Simulation summary

Task: estimate the r2SCAN meta-GGA result for tetragonal Cd5Se4Te [I4/mmm] (fixed Sn5Se4Te cell).
Answer: calculated bandgap 0.0 eV
In the lab, CdSe0.8Te0.2 (alloy, P63mc) shows a band gap of 1.56 eV (film, optical absorption).

Q: What does HSE06 hybrid DFT give for hexagonal NaAlBiH [P6_3mc]?
A: The lowest optical-branch frequency at the BZ center (negative for an imaginary mode) is 30.19 cm-1.

Task: estimate the r2SCAN meta-GGA result for a (1 1 0) slab of orthorhombic AgPdRhO4 [Imma] (terminated by 2 O over PdRh).
Answer: work function Φ 5.5 eV

Q: What does r2SCAN meta-GGA give for Y2HfCo9 [R-3m]?
A: The density of states at the Fermi level is 1.13 per eV per atom.

Task: estimate the r2SCAN+rVV10 result for NiPdSb6 [C2/m].
Answer: ρλ along the worst axis 19.2 ×10⁻¹⁶ Ω m²

Q: What does r2SCAN+rVV10 give for triclinic PbHg2Cl6 [P-1]?
A: The exfoliation energy without layer relaxation is 26.3 meV Å⁻², the stacking period per layer in the parent crystal is 9.42 Å and the minimum interatomic separation between neighbouring layers is 3.13 Å.

Q: What does SCAN give for monoclinic AlB3P4 [Cm]?
A: The calculated E_g^dir is 1.101 eV.

Q: What does DFT (PBEsol) give for a neutral Si vacancy (next to 2 C) in tetragonal Si2C [I-4m2] (Si-rich environment, 54 atoms per supercell) (remark: doubtful)?
A: The formation energy E_f is -0.3 eV.

Q: What does r2SCAN+U shifted to the HSE06 gap give for trigonal NaMnCrF6 [P321]?
A: The real part of the refractive index at 589 nm with the electric field perpendicular to c is 1.50 and the refractive index n_c at 589 nm is 1.48.

Q: What does r2SCAN with the gap of HSE06, with independent particles give for spinel ZnAl2S4?
A: The n_max at 450 nm is 2.56.

Task: estimate the r2SCAN+rVV10 result for HfS2 [R-3m].
Answer: ab-plane hole mass 1.9 m_0 and m_h* along c 0.41 m_0

Task: estimate the HSE06 + SOC result for holes in the valence band of monoclinic TeSe5 [C2].
Answer: thermopower S with 1e+18 carriers/cm³ at 900 K 706 μV/K, thermopower S with 1e+19 carriers/cm³ at 900 K 509 μV/K, thermopower S with 1e+20 carriers/cm³ at 900 K 311 μV/K and thermopower S with 1e+21 carriers/cm³ at 900 K 117 μV/K

Q: What does r2SCAN+rVV10 shifted to the HSE06 gap give for tetragonal Rb2CaCdAs2 [P-4m2]?
A: The real part of the refractive index at 589 nm with the electric field perpendicular to c is 3.11 and the refractive index n_c at 589 nm is 3.03.

Q: What does r2SCAN meta-GGA give for tetragonal BaAuAlGe2 [I4mm]?
A: The average Bader charge of Ba is 1.27 e, the average Bader charge of Au is -1.25 e, the average Bader charge of Al is 1.32 e and the average Bader charge of Ge is -0.67 e.

Q: What does r2SCAN+U+rVV10 give for monoclinic MoS2Cl3 [P2_1/c]?
A: The volumetric mass density is 3.32 g/cm3.

Q: What does HSE06 hybrid DFT give for tetragonal Ag2AlBSe4 [I-4]?
A: The ΔE_f is -0.5 eV per atom.

Q: What does DFT (PBEsol) give for monoclinic Mg2Cd4SeSTe4 [C2]?
A: The hole effective mass m_h* harmonically averaged over directions is 0.451 m_0, the maximum zone-centre vibrational frequency of the computational cell is 287.4 cm-1 and the enthalpy of mixing ΔH_mix from the C2 end members MgCd2SeTe2 and MgCd2STe2 is -0.267 meV per atom.

Q: What does r2SCAN+rVV10 give for KNa4GeAs3 [Pnma]?
A: The bulk modulus K is 27 GPa.

Q: What does r2SCAN meta-GGA give for CaFeTa2N4 [Cmcm]?
A: The largest sphere-integrated spin magnetic moment is 1.86 μ_B.

Q: What does r2SCAN meta-GGA give for HgAlF5 [Immm]?
A: The average electron effective mass is 0.62 m_0.

Task: estimate the rev-vdW-DF2 result for WOBr4 [I4].
Answer: atomic volume 26 A^3/atom

Q: What does r2SCAN meta-GGA give for hexagonal Ca3Au5 [P-62m]?
A: The Ca 3d partial density of states at the Fermi level per eV per Ca atom is 0.27 and the Au 5d partial density of states at the Fermi level per eV per Au atom is 0.043.

Task: estimate the N12 result for rhombohedral Hg8S6SeTe [R3m].
Answer: calculated bandgap 0.0 eV

Q: What does r2SCAN+U give for Ba3Nb2MoO9 [P-3m1] (at 300 K)?
A: The phonon frequency below which 50% of the heat is carried for a grain size of 100 nm is 147 cm-1 and the phonon frequency below which 90% of the heat is carried for a grain size of 100 nm is 304 cm-1.

Q: What does r2SCAN + SOC give for holes in Ba4CaF10 [I4/m] (remark: The holes are so heavy that they may hop rather than move in bands, which the calculation assumes)?
A: The thermopower S with 1e+18 carriers/cm³ at 600 K is 872 μV/K, the thermopower S with 1e+19 carriers/cm³ at 600 K is 674 μV/K, the thermopower S with 1e+20 carriers/cm³ at 600 K is 476 μV/K and the thermopower S with 1e+21 carriers/cm³ at 600 K is 277 μV/K.

Task: estimate the BEEF-vdW result for Ge substituting for Ga in Sr2GaAl7 [P-4m2] (1 in 4).
Answer: density of electronic states g(E) within roughly 0.4 eV on either side of the Fermi level 0.270 states/eV per atom

Task: estimate the r2SCAN meta-GGA result for orthorhombic ZrTi [Amm2].
Answer: shear modulus 43 GPa and Young's modulus 112 GPa

Q: What does r2SCAN+U give for monoclinic Mg2MnWO6 [P2_1/c]?
A: The average electron effective mass is 2.00 m_0.

Q: What does HSE06 hybrid DFT give for paramontroseite VO2 (biaxially strained by -1.2% in the (010) plane)?
A: The atomic volume is 10 A^3/atom.
As measured, unstrained VO2 (Pnma) has a volume of 11.21 Å³/atom (diffraction).

Task: estimate the r2SCAN meta-GGA result for CrB-type ThPt.
Answer: calculated bandgap 0.0 eV
Experimentally, it has a band gap of 0 eV (B_f, a metal, no gap).

Task: estimate the r2SCAN+rVV10 with HSE06 band edges result for Cu on the K site in orthorhombic KCu2NbSe4 [Ama2].
Answer: (0/-1) acceptor level above the valence band 2.10 eV and (0/-1) acceptor level below the conduction band 0.12 eV

Task: estimate the r2SCAN meta-GGA result for a neutral La vacancy in La2RhIn8 [P4/mmm] (La-rich).
Answer: ΔE_f without atomic relaxation 3.56 eV and net moment change 0.0 μ_B